Computed values

Formula & Space group & Case & Method & Remark & Result & experimental value \\
\hline
Li₄CrW₃O₁₂ & P1 & - & r2SCAN+U & - & mean Bader basin volume (Li) 3.0 Å³; mean Bader basin volume (Cr) 7.7 Å³; mean Bader basin volume (W) 8.9 Å³; mean Bader basin volume (O) 12.9 Å³ & - \\
Ga₄SnSb₂Te & I-42m & temperature: 600, carriers: electrons, doping: 19 & AMSET, without screening, in r2SCAN with spin-orbit coupling & - & Seebeck coefficient with 10¹⁹ electrons per cm³ at 600 K by AMSET -170 μV/K & - \\
NbNiSi & Imma & - & RPA@r2SCAN & - & energy of formation -0.62 eV per atom & - \\
NbMo₄Cr & P4/mmm & - & r²SCAN & - & states at the Fermi level per eV per atom of its element (Nb 4d) 0.33; states at the Fermi level per eV per atom of its element (Mo 4d) 0.32; states at the Fermi level per eV per atom of its element (Cr 3d) 0.51 & - \\
InSeS & P21/c & - & r2SCAN+rVV10 & - & mean on site force constant (In) 128 N/m; mean on site force constant (Se) 122 N/m; mean on site force constant (S) 114 N/m & - \\
NaMn(CN)3 & R-3 & (01-12) surface, ending in Na (out of NaC) over N, C (out of NaC) and N, from the bulk band edges & r²SCAN & - & surface electron affinity 5.05 eV & - \\
Ca₂ScNi₃As₄ & P-4m2 & - & r²SCAN & - & mean Bader basin volume (Ca) 13.6 Å³; mean Bader basin volume (Sc) 11.3 Å³; mean Bader basin volume (Ni) 15.1 Å³; mean Bader basin volume (As) 23.4 Å³ & - \\
Ba₄GaTaO₈ & Cmmm & - & GW (G₀W₀@r2SCAN) & - & calculated band gap 5.28 eV & - \\
nickel oxide (100) [Fm-3m]/silver aluminum sulfide (101) [I-42d] & - & - & r2SCAN+rVV10 with HSE06 band edges & - & valence offset (film less substrate) -0.84 eV; conduction offset (film less substrate) 0.60 eV & - \\
Ba₂Te₂SeS & P1 & biaxial ε∥ = +2.4%, (001) plane & HSE06 & - & lowest optical phonon at the zone centre (negative if imaginary) 31.93 cm⁻¹ & - \\
MnPd₉Sn₂ & P4/mmm & - & r2SCAN with spin–orbit coupling & - & magnetic hardness parameter 1.34; bound on the energy product 19 kJ/m³; spin magnetisation 0.31 T & - \\
Hg₄Se₂STe & Pm & - & PET-OMat-S (machine-learned potential) & - & lowest optical phonon at the zone centre (negative if imaginary) 13.24 cm⁻¹ & - \\
K₃Ca₂SbO₆ & C2/m & - & diffusion Monte Carlo on cohesion (with LDA's fixed nodes, against r2SCAN) & - & correction by diffusion Monte Carlo to the cohesive energy -0.02 eV per atom & - \\
Pt₃Ge₅ & P2₁ & spin-restricted & r²SCAN & - & density 11.00 g/cm³; cohesive energy 4.93 eV/atom; states at Fermi level 0.282 per eV per atom & - \\
Ca₇CuPt₂O₁₂ & C2 & - & r²SCAN & - & rms displacement at 298 K (Pt, a) 0.056 Å; rms displacement at 298 K (Pt, b) 0.059 Å; rms displacement at 298 K (Pt, c) 0.055 Å; rms displacement at 298 K (O, a) 0.086 Å; rms displacement at 298 K (O, b) 0.096 Å; rms displacement at 298 K (O, c) 0.086 Å & - \\
InGaS₂ & P3m1 & in the unit cell of InGaSe₂ & rev-vdW-DF2 & - & bulk modulus 11 GPa & - \\
Rb4ZnSb2 & R-3m & - & r2SCAN+rVV10 & - & rms displacement at 298 K (Rb, c) 0.227 Å; rms displacement at 298 K (Rb, perpendicular to c) 0.191 Å; rms displacement at 298 K (Zn, c) 0.163 Å; rms displacement at 298 K (Zn, perpendicular to c) 0.168 Å; rms displacement at 298 K (Sb, c) 0.161 Å; rms displacement at 298 K (Sb, perpendicular to c) 0.187 Å & - \\
CuZn(110) on VC(110) (rock salt structure) & - & - & r2SCAN+rVV10 & - & spacing 2.00 Å & - \\
UO & Fm-3m & - & B3LYP & - & net moment 1.33 μB per atom & - \\
YAG (Y₃Al₅O₁₂) & Ia-3d & at the r2SCAN geometry & HSE06 & on the structure from r²SCAN & electronic permittivity 3.30 & electronic permittivity 3.5 (garnet) \\
Ba₆AsS₃Cl₂ & C2/m & - & r2SCAN+rVV10 & - & calculated band gap 0.00 eV & - \\
Hf₃NbC₄ & R-3m & - & r²SCAN & - & bulk modulus 262 GPa & - \\
hexagonal BN & - & biaxial ε∥ = -2.4%, (0001) plane & rev-vdW-DF2 & - & volume 8.5 Å³ per atom & unstrained BN (P63/mmc): volume 9.04 Å³/atom (diffraction) \\
GaAl3As3Sb & P3m1 & (11-20) surface, 4.1 Å film & LDA & - & surface ionization energy 5.58 eV & - \\
Sr₂SbO₂Se₂ & C2/m & - & r²SCAN & - & electrons per atom (filled shells, Se 4p) 4.9; band centre from the Fermi level (filled shells, Se 4p) -2.87 eV & - \\
Rh8PdPt2 & C2/m & - & r²SCAN & - & unscreened plasma energy of free electrons 6.93 eV; least unscreened plasma energy over polarisations 6.52 eV; lowest plasmon 8.56 eV; plasmonic quality −ε1/ε2 at 633 nm 1.2; sunlight absorbed by an opaque piece 16 %; daylight through a 10 nm film 12 % & - \\
LaYAl₂ & Fm-3m & - & r²SCAN & - & interband ε2 (0.5 eV) 4.6; interband ε2 (0.75 eV) 15; interband ε2 (1 eV) 29; interband ε2 (1.25 eV) 36; interband ε2 (1.5 eV) 47; interband ε2 (2 eV) 28 & - \\
Hf₂SnC MAX phase & - & - & r2SCANh & - & isotropic shear modulus 91.2 GPa; isotropic Young's modulus 228 GPa; isotropic Poisson's ratio 0.249; elastic constant C11 259 GPa; elastic constant C12 75.8 GPa; elastic constant C13 108 GPa & Young's modulus 237 GPa (211 MAX phase) \\
Ca3Ga2Sn2SiO12 & I41/acd & at 600 K & r²SCAN & - & frequency below which heat is carried in 100 nm grains (50%) 71 cm-1; frequency below which heat is carried in 100 nm grains (90%) 233 cm-1 & - \\
HfO₂ & Pmn2₁ & - & HSE06 & - & net moment 0.00 μB per atom & - \\
AgRuSbO₆ & C2/c & - & r²SCAN & - & sizes of spin moments (with spin-orbit coupling, Ag) 0.35 μB; sizes of spin moments (with spin-orbit coupling, Ru) 1.37 μB; net spin moment (with spin-orbit coupling) 2.00 μB per formula unit & - \\
GaAl3As4 & I-42m & - & HSE06@PBE & - & calculated smallest direct gap 2.088 eV & Ga0.25Al0.75As (alloy, F-43m): smallest direct gap 2.42 eV (300 K, Schottky barrier photoresponse) \\